Computed values

With r²SCAN+rVV10, we obtain for Ge4Te3Se (R3m) a ρ of 5.92 g/cc and an E$_{coh}$ of 3.37 eV per atom.
With DFT (PBEsol), we obtain for half-Heusler ScPdSb (P = 3 GPa) a minimum optical phonon frequency ω$_{min}$ at the Γ point (imaginary modes negative) of 181.9 cm-1, a lattice thermal conductivity at room temperature, averaged over x, y and z of 16.50 W m⁻¹ K⁻¹ and an average lattice thermal conductivity of the isotopically pure crystal at room temperature of 16.94 W m⁻¹ K⁻¹.
With DFT (PBEsol), we obtain for CdBeSSe (R3m) a bulk elastic modulus of 66 GPa.
With DFT (r2SCAN), we obtain for Sr$_3$MgGe$_2$O$_8$ (P2$_1$/c) an electron effective mass m* of 0.44 mₑ.
Calculations on Heusler TiRu2Al (Fm-3m) with DFT (r2SCAN) yield an intrinsic resistivity at 300 K of 23.7 μΩ-cm.
With DFT (PBE), we obtain for sodium iodide (NaI) (Fm$\bar{3}$m) an electron effective mass m* of 0.27 mₑ.
Calculations on Cu2O (Pn-3m) (-1.5% biaxial strain in the (001) plane) with SCAN yield a computed E$_{gap}$ of 0.76 eV. Experiment gives unstrained Cu2O (Pn-3m) a band gap of 2.2 eV (direct).
Calculations on selenium-doped Al$_{38}$Ga$_6$In$_4$N$_{48}$ subjected to −1% strain with HSE (32% exact exchange) yield an excess energy over the unstrained binary constituents of 66 meV per cation.
With DFT (r2SCAN), we obtain for barium iridium boride (Ba$_7$Ir$_{12}$B$_{12}$) (R$\bar{3}$m) an α$_{sol}$ (flat surface) of 59 %, a plasmonic quality factor −ε$_1$/ε$_2$ at 800 nm of 0.00, a R(800 nm) of 41 %, a luminous transmittance in daylight (10 nm film) of 31 %, a difference in reflectivity between polarization directions at a wavelength of 800 nm of 1 points and an intermediate-to-maximum principal plasma frequency ratio of 0.96.
Calculations on Mg3NF3 (Pm-3m) with DFT (LDA) yield a volume per atom of 10.3 Å3/atom. As measured, it has a volume of 10.71 Å³/atom (diffraction).
With DFT (r2SCAN), we obtain for Co$_2$GeSe$_3$ (P2$_1$) a bulk elastic modulus of 123 GPa.
Calculations on Ni (Fm-3m) with DFT (PBEsol) yield a cell parameter a of 3.461 Å, a ρ of 9.401 g/cc, a nearest-neighbor distance averaged over all atoms of 2.448 Å and a minimum nearest-neighbour distance of 2.448 Å. Experimentally, it has a = 3.524 Å (fcc) and a density of 8.9 g/cm³ (cubic, 293 K).
With r²SCAN+rVV10, we obtain for RbCuSc2Se4 (Cmcm) a volume per atom of 23.4 Å3/atom.
With r²SCAN+rVV10, we obtain for La$_2$NBr$_3$ (Ibam) a volume per atom of 27.1 Å3/atom.
With PET-OMAD-S (machine-learned potential), we obtain for titanium aluminum nitride (TiAlN$_2$) (P4/mmm) a minimum optical phonon frequency ω$_{min}$ at the Γ point (imaginary modes negative) of 279.6 cm-1.
With r²SCAN+U, we obtain for lithium chromium oxide (Li$_2$CrO$_4$) (Fd$\bar{3}$m) an enthalpy of formation of -2.06 eV per atom. Experimentally, Li2CrO4 (R-3) has a formation enthalpy of -1389 kJ/mol (298.15 K, National Bureau of Standards evaluation of thermochemical measurements).